DFT results

formula, symmetry, system, measured, method, volume [Å3/atom]
orthorhombic Ru2InP, Pmmn, -, -, r²SCAN, 15.9
tetragonal RhCo3Ag3Cu, P-4m2, -, -, PBEsol, 13.3
orthorhombic Nd3Ni2Al5, Immm, -, -, r²SCAN, 21.5
rhombohedral Ca2Ni3Ge, R-3m, -, -, r²SCAN, 15.9
rhombohedral RbPbCl3, R-3, -0.8% biaxial strain in the (11-20) plane, -, PBEsol, 35.2
tetragonal ScZn2Al, P4/mmm, -, -, LDA, 15.6
rhombohedral SrIn2SnN4, R3m, -, -, r²SCAN, 15.0
rhombohedral YZr3Zn4, R-3m, -, -, r²SCAN, 19.3
orthorhombic RbHfF5, Cmce, -, RbHfF5 (P21/c): volume = 14.90 Å³/atom (diffraction), r²SCAN, 14.9
ZnAl2O4 spinel, Fd-3m, -, volume = 9.44 Å³/atom (diffraction), rigid-ion Morse (force field), 9.3
tetragonal HfTi4N4, I4/m, -, -, r²SCAN, 10.9
trigonal SrSi2, P-3m1, -, SrSi2 (P4132): volume = 23.26 Å³/atom (diffraction), r²SCAN, 23.5
rhombohedral Cr2S3, R-3c, -, -, r²SCAN, 17.1
CsKTeCl4I2, I-4m2, -, -, r²SCAN, 36.3
monoclinic TcPd5, C2/m, -, -, r²SCAN, 14.9
orthorhombic PtZnSi, Pnma, -, -, r²SCAN, 14.8
trigonal Cu2InGaO4, P-3m1, -, -, r²SCAN, 12.3
CaIrGa, Imma, -, -, r²SCAN, 18.1
rhombohedral CsBaBr3, R3c, -, -, r2SCAN+rVV10, 45.4
NbCu, P2/m, -, -, PET-OMat-S (machine-learned potential), 15.1
orthorhombic La2Ni9Si, Cmmm, -, -, r²SCAN, 14.0
Hf3Te, I-4, -, -, HISS, 21.9
orthorhombic BaIrAl2In2, Pmc2_1, -, -, PBEsol, 22.9
Mg2CdZnSe2S2, C2, -, -, r²SCAN, 24.1
AlB2-type ScZn2, -, -2% biaxial strain in the (0001) plane, -, LDA, 15.5
triclinic CsWH2F8, P-1, -, -, r2SCAN+U, 16.6
cubic Sc3Ga, Pm-3m, -, -, PBEsol, 20.2
tetragonal Au3Ni4Si, P4/mmm, at 9 GPa, -, r²SCAN, 12.6
trigonal ZrMo2SiC4, P3m1, +1% biaxial strain in the (10-10) plane, -, r²SCAN, 13.0
tetragonal Sn4HgSeTe4, I4mm, -, -, HSE06, 30.5
tetragonal Ca2CoC, I-42d, -, -, r²SCAN, 22.3
beta-GaSe, P6_3/mmc, -, volume = 24.13 Å³/atom (diffraction), r2SCAN+rVV10, 24.6